Crystal; Space group; Case; observed; Theory; Result
IrSi3As3; Cmc21, no. 36; -; IrSi3As3 (Cm): band gap 1.2 eV (powder, diffuse reflectance); r²SCAN; calculated band gap 1.28 eV
thorium magnesium arsenide (ThMg4As4); R-3m, no. 166; -; -; r2SCAN+rVV10; "density 5.15 g/cm³; energy above competing phases 46 meV/atom; cohesive energy 3.81 eV/atom"
Tl2Hg3S4; C2/c; at 300 K; -; r2SCAN+rVV10; "cubic forces at classical thermal displacements percent of harmonic 24; four phonon percent of heat carrying phonons scattering 20; tunnelling percent of conductivity 29"
cubic neodymium monosulfide (100) on tetragonal indium(101); -; -; -; r2SCAN+rVV10; "work of separation 1.02 J/m²; shortest distance across 3.28 Å; contact potential -1.62 eV"